Calculated properties

Formula & Symmetry & System & Functional & Remark & Result & observed \\
\hline
Mg-Ta-Ni-Bi compound Mg2TaNi3Bi3 & Cc & - & r2SCAN + SOC & - & r²SCAN bandgap including SOC 0.29 eV & - \\
Pd4Ag5Sn3 & P3m1 & As substituting for Sn (next to 6 Ag and 6 Sn), 1 in 12 & DFT-PBEsol & doubtful & substitutional energy -0.08 eV & - \\
Fe-Ni-Zn compound FeNi2Zn & I4/mmm & - & DFT-r2SCAN & - & unscreened plasma frequency 6.25 eV; root-mean-square Fermi velocity 7.63 ×10⁵ m/s; ρ0λ product 11.0 ×10⁻¹⁶ Ω m²; lowest free-carrier plasma energy 5.86 eV; Drude plasma energy (maximum over directions) 6.96 eV; product of resistivity and electron mean free path along the most favourable axis 8.67 ×10⁻¹⁶ Ω m² & - \\
copper indium aluminum sulfide (Cu2InAlS4) & I-4 & - & r2SCAN + SOC & The undoped crystal's own electrons and holes change the coefficient by 10 μV/K or more up to 10¹⁸ per cm³ at 900 K, and the second set's often at heavier doping and lower temperature too. Those values hang on the gap, and on giving electrons and holes the same relaxation time. r2SCAN usually makes a gap too narrow. HSE06 gives these bands a gap of 2.06 eV & 900 K thermoelectric power (TEP) without doping -494 μV K⁻¹ & - \\
Ni-Cu-Ga compound Ni12CuGa3 & P4/mmm & - & DFT-r2SCAN & - & formation enthalpy -0.19 eV/atom & - \\
neodymium gold germanide (NdAuGe) & P63mc & - & r2SCAN + SOC & The undoped crystal's own electrons and holes change the coefficient by 10 μV/K or more up to 10²⁰ per cm³ at 300 K, up to 10²¹ at 600 K and up to 10²¹ at 900 K, and the second set's often at heavier doping and lower temperature too. Those values, of which some even have their sign reversed, hang on the overlap, and on giving electrons and holes the same relaxation time. r2SCAN can close a real gap & intrinsic Seebeck coefficient along the a axis at room temperature -6 μV K⁻¹; intrinsic Seebeck coefficient along the a axis at 600 K -4 μV K⁻¹; intrinsic Seebeck coefficient along the a axis at 900 K 0 μV K⁻¹; thermopower S (undoped, c direction, 300 K) -28 μV K⁻¹; thermopower S (undoped, c direction, 600 K) -57 μV K⁻¹; thermopower S (undoped, c direction, 900 K) -78 μV K⁻¹ & - \\
I4/mmm La2O2Te(101) on R-3m Bi2Se3(0001) & - & - & r2SCAN+rVV10 & - & work of separation 0.45 J m⁻²; closest atomic contact across the interface 3.23 angstrom & - \\
HfNb2Pd15Si3 & Cmmm & -1.6% uniaxial strain along [010] & PET-OMAD-S (machine-learned potential) & - & total energy per atom referenced to zero strain 3.023 meV/atom; uniaxial stress σ (positive in tension) -4.118 GPa & - \\
As3GeZr2 & P-4m2 & - & DFT-r2SCAN & - & Re(ε) at 633 nm 8.4; ε2 at 633 nm 15 & - \\
CHfSiTi & Pm & - & DFT (LDA) & - & density of states N(E) averaged over approximately EF ± 0.2 eV 0.388 states/eV per atom & - \\
Nb-Pd-Pt compound NbPdPt2 & Pmmn & - & DFT-r2SCAN & - & volume-normalised absorption cross-section of a small spherical particle in water over 400–700 nm 7.6 μm²/μm³; volume-normalised absorption cross-section of a small spherical particle in water over 700–1350 nm 3.3 μm²/μm³ & - \\
GdRu2Si2 & I4/mmm & - & DFT-r2SCAN & - & local magnetic moment on Gd 7.10 μB & ordered moment = 6.98 μB (tetragonal ThCr2Si2-type, for Gd, 5 K, neutron powder diffraction) \\
Ir3Ga2Al & P4/mmm & -0.75% biaxial strain in the (001) plane & TM & - & total energy per atom referenced to zero strain 1.048 meV/atom; half-trace of the in-plane stress tensor (compression negative) -1.167 GPa & - \\
scandium magnesium oxide (Sc3MgO) & Cmcm & - & DFT-r2SCAN & - & width of the energy range where the principal components of Re ε differ in sign 0.00 eV; average imaginary part of the interband relative permittivity (800–2500 nm) 28 & - \\
S3SeZn4 & P-4m2 & under 8 GPa pressure & DFT-r2SCAN & without LO-TO splitting & highest optical phonon frequency at Γ 364 cm-1 & - \\
silver aluminum oxide (AgAlO2) & Pna21 & (100) facet, slab thickness = 5.3 Å & DFT (LDA) & doubtful: it includes the strain energy of another functional's geometry & surface energy γ 0.99 J m⁻² & - \\
lanthanum germanide (LaGe) & Cmcm & (041) facet & DFT-r2SCAN & - & electron work function 2.07 eV & - \\
LaCuHf2N4 & Cmcm & - & DFT-r2SCAN & - & stiffness matrix element C11 435 GPa; stiffness matrix element C12 106 GPa; stiffness matrix element C13 94.0 GPa; stiffness matrix element C22 414 GPa; stiffness matrix element C23 117 GPa; stiffness matrix element C33 362 GPa & - \\
aluminum selenide (AlSe) & P-6m2 & - & r2SCAN+rVV10 & - & K0 31 GPa & - \\
titanium molybdenum nitride (Ti3MoN4) & Pm-3m & - & DFT-r2SCAN & - & G 167 GPa; modulus of elasticity 425 GPa & - \\
Au2GeSe3 & Cc & - & PET-OMAD-S (machine-learned potential) & - & K0 30 GPa & - \\
O13Se3Sr2V2 & P21/c & - & DFT-r2SCAN & - & formation enthalpy -2.02 eV/atom & - \\
HgInBr & P4/nmm & - & r2SCAN+rVV10 & - & optical reflectivity R at 450 nm 38 %; optical reflectivity R at 550 nm 35 %; optical reflectivity R at 633 nm 34 %; optical reflectivity R at 650 nm 33 % & - \\
magnesium manganese nitride (Mg3MnN3) & Cmcm & - & DFT-r2SCAN & - & average Bader volume of Mg 5.2 Å^3; average Bader volume of Mn 15.2 Å^3; average Bader volume of N 16.6 Å^3 & - \\
film of RuO2 (100) on CaWO4 (001) & - & - & r2SCAN+rVV10 & - & closest atomic contact across the interface 1.98 angstrom; dipole-induced potential shift at the interface -0.0230 eV & - \\
Ti-Mn-Ga compound Ti4Mn3Ga & P4/mmm & - & DFT-r2SCAN & - & TC 612 K; magnetic ordering temperature in the mean-field approximation 1030 K; Curie–Weiss temperature 1020 K & - \\
GeSSb4Te6 & P-3m1 & - & r2SCAN+rVV10 & - & CBM effective mass 0.22 m0 & - \\
AsCdPSi & Cc & Cd-site vacancy & DD-RSH-CAM & further charges may be stable & (3+/2+) CTL above the VBM 0.07 eV; (3+/2+) CTL below the CBM 1.77 eV; (2+/−) CTL above the VBM 0.15 eV; (2+/−) CTL below the CBM 1.69 eV; (−/2−) CTL above the VBM 0.46 eV; (−/2−) CTL below the CBM 1.38 eV & - \\
Ag2S2O7 & P-1 & - & DFT-r2SCAN & - & stiffness matrix element C44 10.1 GPa; stiffness matrix element C55 6.3 GPa; stiffness matrix element C66 10.2 GPa; stiffness matrix element C14 2.5 GPa; stiffness matrix element C15 -1.3 GPa; stiffness matrix element C16 0.6 GPa & - \\
Fe-Ir compound Fe3Ir4 & I4/mmm & - & DFT-r2SCAN & - & magnitude of ms(Ir) with SOC 0.37 μB; net spin magnetisation including spin-orbit coupling 2.85 μB per formula unit & - \\
lithium tin phosphide (LiSnP) & P3m1 & - & rev-vdW-DF2 & - & shear modulus (VRH average) 14.50 GPa; Young's modulus (Voigt–Reuss–Hill average) 37.30 GPa; elastic stiffness c11 82.34 GPa; elastic stiffness c12 23.15 GPa; elastic stiffness c13 11.33 GPa & - \\
film of WP2 (010) on YOF (0001) & - & - & r2SCAN+rVV10 & this method failed a lab check: work of separation & work of separation 0.34 J m⁻² & - \\